First-principles data

crystal & space group & case & measured & method & remark & result \\
\hline
RbLi4F5 & I41/amd & - & - & an optimally tuned hybrid with spin-orbit coupling & - & theoretical VBM–CBM gap 13.1 eV \\
Ta$_{3}$AlC & Pm$\bar{3}$m, cubic & - & - & DFT (PBEsol) & - & average volume per atom 15 A^3/atom \\
Ti & P6/mmm, hexagonal & -1.5% (0001) biaxial strain & - & MEAM (force field) & without LO-TO splitting & highest Γ-point phonon frequency 269 cm-1 \\
Mn3Nb6O11 & P-3m1 & - & - & r2SCAN meta-GGA & - & maximum on-site magnetic moment 4.13 μ_B; J$_{s}$ 0.00 T; ferromagnetic stabilization energy relative to the lowest competing magnetic order -48 meV per magnetic atom \\
TiS$_{2}$ & P$\bar{3}$m1, trigonal & 2D slab, 2 ML & - & PBE+D3(BJ) & - & cleavage energy E$_{cl}$ 0.6 J/m² \\
LaAuGe & P6$_{3}$mc, hexagonal & - & - & DFT (PBEsol) & - & formation energy from the elements -0.9 eV per atom \\
marcasite FeTe$_{2}$ & - & - & - & DFT (PBE) & - & total magnetic moment per atom 0.0 μB/atom \\
Cs2LiLaSb2 & P-4m2 & - & - & HSE06 hybrid DFT & - & theoretical minimum direct band gap 2.17 eV \\
BaSrNI & P2/m, monoclinic & - & - & r²SCAN+rVV10 with independent particles and HSE06's gap, where absorption reaches 1 per μm & 0.55 eV above the gap & photon energy at which the absorption coefficient reaches 1 μm⁻¹ 2.64 eV \\
AgAl & P2/m, monoclinic & - & AgAl (R-3m): volume 17.18 Å³/atom (diffraction) & r2SCAN meta-GGA & - & average volume per atom 16 A^3/atom \\
Ba$_{6}$P$_{2}$NCl$_{3}$ & C2/m, monoclinic & - & - & r2SCAN meta-GGA & - & average volume per atom 33 A^3/atom \\
SbOCl & P4/nmm, tetragonal & - & SbOCl (P21/c): density 4.31 g/cm³ (directly measured density) & r2SCAN meta-GGA & - & density ρ 5.22 g/cm3; energy above the lowest-energy combination of other phases 65 meV per atom; cohesive energy (E$_{coh}$) 3.45 eV per atom \\
SmBiV$_{2}$O$_{8}$ & I$\bar{4}$m2, tetragonal & - & - & DFT (PBEsol) & - & density ρ 5.80 g/cm3 \\
Sb2Ge3O9 & - & Al substituting for Ge in a sheet, 1 in 6 & - & HSE06@PBE & - & electron affinity (EA) 6.2 eV \\
WMoSe$_{2}$Te$_{2}$ & Pmn2$_{1}$, orthorhombic & 2D slab, 1L & - & PBE+D3(BJ) & - & cleavage energy E$_{cl}$ 0.6 J/m² \\
SrInGeH & P3m1, trigonal & - & - & r²SCAN+rVV10 & - & total magnetic moment per atom 0.0 μB/atom \\
Eu2CuZnSn2 & P3m1 & - & - & r²SCAN+rVV10 & - & bulk modulus B 51 GPa \\
SnSb$_{2}$Te$_{4}$ & R$\bar{3}$m, rhombohedral & 2D slab, 2 ML & - & rev-vdW-DF2 & doubtful & cleavage energy E$_{cl}$ 0.4 J/m² \\
2H-SnS2 & P-3m1 & +0.8% biaxial strain in the (0001) plane & unstrained SnS2 (P-3m1): smallest direct gap 2.88 eV (optical measurement) & GW (G0W0@PBE) & - & theoretical minimum direct energy gap 2.224 eV \\
LiAl3P2S2 & F-43m & - & - & r2SCAN meta-GGA & - & formation energy from the elements -0.9 eV per atom \\
ThOs$_{4}$As$_{12}$ & Im$\bar{3}$, cubic & - & - & HSE06 hybrid DFT & - & theoretical VBM–CBM gap 0.7 eV \\
KNa$_{2}$Li$_{2}$Bi$_{4}$ & I4/mmm, tetragonal & - & - & r²SCAN+rVV10 & - & solar absorptance α$_{s}$ (flat surface) 30 %; quasi-static Q$_{LSPR}$ (−ε$_{1}$/ε$_{2}$) at 555 nm 6.18; reflectivity at 555 nm 72 %; reflectance difference between polarizations at 555 nm 71 points \\
Ba$_{2}$PoTe$_{4}$ & C2/m, monoclinic & - & - & r²SCAN+rVV10 & - & formation energy from the elements -1.1 eV per atom \\
ZrAu$_{2}$In & Fm$\bar{3}$m, cubic & at the lattice parameters of ZrCu$_{2}$In & - & DFT (PBEsol) & - & density of states within about 0.2 eV of the Fermi energy 0.305 states/eV per atom \\